## hexagonal hafnium indium nitride Hf8In4N5 (0001) surface (space group P-6m2)
r2SCAN meta-GGA results
remark: on (0001), next to In
barrier to splitting adsorbed H2O in r2SCAN: 0.88 eV
barrier to splitting gaseous H2O in r2SCAN: 0.56 eV
energy of H2O's fragments side by side in r2SCAN: -0.22 eV
transition-state energy for splitting H2O in r2SCAN: 0.56 eV

## monoclinic thorium nickel telluride Th2Ni2Te (space group C2/m)
r2SCAN meta-GGA results
states at the Fermi level: 0.33 per eV per atom

## triclinic PdSeBr2 (space group P-1)
r2SCAN+rVV10 results
hole density of states mass: 3.8 m_e
effective density of valence states at 300 K: 1.8e+20 per cm³
distance to the next valence band: 0.01 eV

## monoclinic CaTiGeO5 (space group C2/c)
r2SCAN meta-GGA results
mean electron mass: 1.30 m_e

## 3R-MoSe2 (space group R3m)
LDA (VWN) results
mean electron mass: 0.56 m_e
lab value: MoSe2 (1H monolayer, P63/mmc): electron mass = 0.8 m_e (monolayer, temperature dependence of Shubnikov-de Haas oscillation amplitude)

## S in place of Ge at the interface of NiGe(212) on Ge(001), 1.55×10¹⁴ per cm²
r2SCAN meta-GGA results
remark: a nearly equal site gives another shift; the Fermi level reaches a band edge; an idealized interface; this method failed its lab check
shift of the electron barrier (doped less clean): -0.19 eV

## orthorhombic francium gold chloride Fr3AuCl2 (space group Immm)
r2SCAN+rVV10 results
hole mass (along b): 0.40 m_e
hole mass (along a): 2.5 m_e

## orthorhombic TiNiAu2 intermetallic (space group Pmmn)
r2SCAN meta-GGA results
elastic constant (C11): 275 GPa
elastic constant (C12): 131 GPa
elastic constant (C13): 122 GPa
elastic constant (C22): 282 GPa
elastic constant (C23): 134 GPa
elastic constant (C33): 249 GPa

## cubic NiCuZnGa intermetallic (space group F-43m)
r2SCAN meta-GGA results
colour CIELAB (L*): 66
colour CIELAB (a*): 16
colour CIELAB (b*): -16
colour CIELAB (C*): 23

## trigonal CaMg2As2(0001) with a hexagonal NbSe2(0001) overlayer
r2SCAN+rVV10 with HSE06 band edges results
remark: this method failed a lab check: a barrier's change between two metals on one substrate
electron barrier: 1.79 eV
hole barrier: 0.0530 eV

## tetragonal Fe2NiIr5 intermetallic (space group I4/mmm)
r2SCAN meta-GGA results
net moment: 0.00 μB/atom

## orthorhombic vanadium oxide VO2 (space group Pbcn)
r2SCAN meta-GGA results
density: 4.74 g/cm³
energy above competing phases: 9 meV/atom
cohesive energy: 6.08 eV/atom
states at Fermi level: 0.14 per eV per atom
lab value: VO2 (P21/c): cohesive energy = 5.96 eV per atom (heats of formation); VO2 (monoclinic, P21/c): density = 4.65 g/cm³ (X-ray density)

## Mo2Co3Cu (space group P-6m2)
r2SCAN meta-GGA results
lowest optical phonon at the zone centre (negative if imaginary): 62.88 cm⁻¹

## film of rhombohedral RbSmO2(10-14) on tetragonal BaTiO3(110)
r2SCAN+rVV10 results
work of separation: 0.660 J/m²
shortest distance across: 2.35 Å
interface dipole: -1.07 eV

## tetragonal YbFeIn5 intermetallic (space group P4/mmm)
r2SCAN meta-GGA results
remark: not the ground state
volume: 23.0 Å³/atom

## orthorhombic ordered Hf1.5Zr0.5Ga (space group Fmm2)
r2SCAN meta-GGA results
states at Fermi level with spin-orbit coupling: 0.85 per eV per atom

## amorphous Si80Mg15B5 oxynitride with 18% N
r2SCAN meta-GGA results
remark: a learned potential made the glass
static dielectric constant: 5.641

## monoclinic lead manganese bromide PbMnBr4 (space group P2/m), ultrathin sheet, 3 layers
HSE06+D3 results
theoretical band gap: 3.83 eV

## orthorhombic BaF2 (space group Pnma), F-site S, site 4c at 0.47 0.25 0.83, in the growth that favours it most
r2SCAN with HSE06 band edges results
remark: further charges may be stable
formation energy with Fermi level at valence band top (charge 0): 2.26 eV
formation energy with Fermi level at valence band top (charge -1): 6.63 eV

## triclinic lanthanum vanadium nitride La2V2N5 (space group P1)
r2SCAN meta-GGA results
mean field temperature: 137 K
Curie Weiss temperature: 35 K
magnon bandwidth: 120 meV
fastest magnon speed: 26 km/s

## HfSSe (space group P1), Sb substituting for Se (site 1 of 5), 1 in 10
r2SCAN+D3(BJ)-ATM results
remark: doubtful
net spin moment of the cell: 0.333 μB
largest spin moment on one atom: 0.107 μB

## orthorhombic strontium lead selenide SrPb3Se4 (space group Cmmm)
DFT (PBEsol) results
energy of formation: -0.91 eV/atom

## Ba2AuIn (space group P4/mmm)
r2SCAN meta-GGA results
field gradient Vzz (Ba): -3.68 ×10²¹ V/m²
quadrupole coupling size (Ba): 21.0 MHz
highest NQR line (Ba): 10.7 MHz
field gradient Vzz (In): 6.09 ×10²¹ V/m²
field gradient's asymmetry (In): 0.00

## tetragonal silver beryllium tin sulfide Ag2BeSnS4 (space group I-42m), n-type conduction
r2SCAN + SOC results
remark: The undoped crystal's own electrons and holes change the coefficient by 10 μV/K or more up to 10¹⁸ per cm³ at 900 K, and the second set's often at heavier doping and lower temperature too. Those values hang on the gap, and on giving electrons and holes the same relaxation time. r2SCAN usually makes a gap too narrow. HSE06 gives these bands a gap of 1.45 eV
Seebeck coefficient at 600 K (doping 1e+18 per cm³): -399 μV/K
Seebeck coefficient at 600 K (doping 1e+19 per cm³): -213 μV/K
Seebeck coefficient at 600 K (doping 1e+20 per cm³): -95 μV/K